DFT results

Q: What does DFT-PBE give for AlGaIn2Lu2N6 (Pm)?
A: The directional harmonic mean hole mass ⟨1/mh*⟩⁻¹ is 0.668 m₀.

Task: estimate the DFT-PBE result for zinc-blende SZn (F-43m) (+2.4% biaxial strain parallel to (001), zero out-of-plane strain).
Answer: lowest ω_opt(Γ) (< 0 if imaginary) 241.4 1/cm

Task: estimate the r2SCAN+rVV10 result for CN4Th2 (P-3m1).
Answer: mass density 7.77 g/cm3 and E_coh 7.16 eV per atom

Task: estimate the hybrid DFT (HSE06) result for Cl4HgLu2O2 (P-3m1).
Answer: computed VBM–CBM gap 3.91 eV

Task: estimate the a learned potential, quasi-harmonic to first order, on a structure that the potential relaxed and DFT didn't result for BNb2P3Ti3 (P63/mcm).
Answer: thermal expansion coefficient along the c axis at 300 K from a machine-learned potential 16.1 ×10⁻⁶ K⁻¹

Q: What does DFT-PBE give for KTaO3 (Pm-3m) (-3.6% biaxial strain in the (001) plane)?
A: The total energy per atom referenced to zero strain is 56.75 meV atom⁻¹ and the direction-averaged in-plane stress σip (positive for tension) is -21.05 GPa.

Task: estimate the DFT-PBEsol result for ordered Sc0.5In0.5N (P-4m2) (ε_biax = +0.5% in the (001) plane).
Answer: me* 0.27 m₀

Task: estimate the PET-OMAD-S (machine-learned potential) result for CN3Ti4 (P4/mmm).
Answer: elastic stiffness constant C44 145.4 GPa, Poisson's ratio νH in the Hill approximation 0.234, longitudinal wave velocity of the polycrystalline aggregate 9.644 km/s, polycrystalline shear wave velocity 5.683 km/s and θD from elastic constants 887.8 K

Task: estimate the DFT-PBEsol result for ClNa3O (Pm-3m) (ε_biax = -2% in the (111) plane).
Answer: static dielectric constant 14.6

Task: estimate the DFT (r2SCAN) result for Sm2Zr3F16 (P422) (remark: 4f levels left out).
Answer: computed VBM–CBM gap 1.53 eV

Q: What does DFT (r2SCAN) give for Ni2Sc2Se3 (Imm2)?
A: The ε∞ is 12.34, the wavenumber of the softest optical phonon is 102 1/cm, the maximum zone-center phonon frequency with LO-TO splitting is 294 1/cm, the maximum principal refractive index n_max is 3.60 and the average transverse effective charge of nickel is -1.31 e.

Q: What does PBE0 give for HfO2 (Pmn21)?
A: The volume per atom is 11.1 Å^3/atom.
Experiment gives HfO2 (P21/c) a volume of 11.53 Å³/atom (diffraction).

Task: estimate the DFT (r2SCAN) result for Mg5PrPt4 (Amm2).
Answer: mass density 8.92 g/cm3, signed distance to the hull of all other phases (positive above) 132 meV atom⁻¹ and DOS at the Fermi level 0.39 per eV per atom

Q: What does DFT-PBE give for Ti2VO6 (P42/mnm)?
A: The mass density is 4.29 g/cm3, the signed distance to the hull of all other phases (positive above) is 61 meV atom⁻¹, the E_coh is 6.62 eV per atom and the DOS at the Fermi level is 0.54 per eV per atom.

Task: estimate the DFT-PBE result for B3O6Sb (C2).
Answer: mass density 1.01 g/cm3, signed distance to the hull of all other phases (positive above) 24 meV atom⁻¹ and E_coh 6.13 eV per atom

Task: estimate the SevenNet-l3i5 (machine-learned potential) result for Ba2N (R-3m) (remark: without LO-TO splitting).
Answer: highest Γ-point phonon frequency 203 1/cm

Task: estimate the r2SCAN+U result for Fe2GeO6Zn (R3).
Answer: stabilisation energy of the polar phase relative to the non-polar reference 84.4 meV atom⁻¹ and energy barrier for polarization reversal 143.3 meV atom⁻¹

Q: What does DFT-PBE give for CdHf4Pt (C2/m)?
A: The computed VBM–CBM gap is 0.00 eV.

Task: estimate the hybrid DFT (HSE06) result for Cl4CsGa (I41/a).
Answer: computed VBM–CBM gap 5.85 eV

Task: estimate the the learned potential PET-MAD, at its own relaxed structure and not DFT's result for Ba3Te2O9 (P-3m1).
Answer: mean atomic volume of the MLFF-optimized structure 15.31 Å^3/atom, formation energy ΔEf with structures relaxed and evaluated by a machine-learned interatomic potential -2.058 eV per atom and machine-learned force field energy above the hull of competing phases at MLFF-optimised geometries 89 meV atom⁻¹
As measured, Ba3Te2O9 (P63/mmc) has a volume of 15.19 Å³/atom (diffraction).

Task: estimate the DFT-PBE result for BaOSe2Si (P212121).
Answer: magnetic moment 0.00 μB per atom

Task: estimate the DFT (r2SCAN) result for As2Ni2Sc (I4/mmm).
Answer: mass density 6.95 g/cm3, E_coh 4.48 eV per atom and DOS at the Fermi level 0.31 per eV per atom

Q: What does DFT-PBEsol give for fluorite-type CoSi2 (Fm-3m) (under 5 GPa pressure)?
A: The a is 5.269 angstrom, the mass density is 5.226 g/cm3, the mean nearest-neighbour distance is 2.282 angstrom, the d_min(Si–first shell) is 2.282 angstrom, the largest Si–ligand distance in the first coordination shell is 2.282 angstrom and the ΔV/V0 is -2.405 %.
Measurements on CoSi2 (CaF2 type (C1), Fm-3m) at ambient pressure find a = 5.367 Å (X-ray diffraction). Measurements on CoSi2 (cubic, Fm-3m) at ambient pressure find a density of 4.95 g/cm³.

Q: What does r2SCAN+rVV10 give for PbTe (P63/mmc)?
A: The volume per atom is 34.5 Å^3/atom.
As measured, PbTe (Fm-3m) has a volume of 33.90 Å³/atom (diffraction).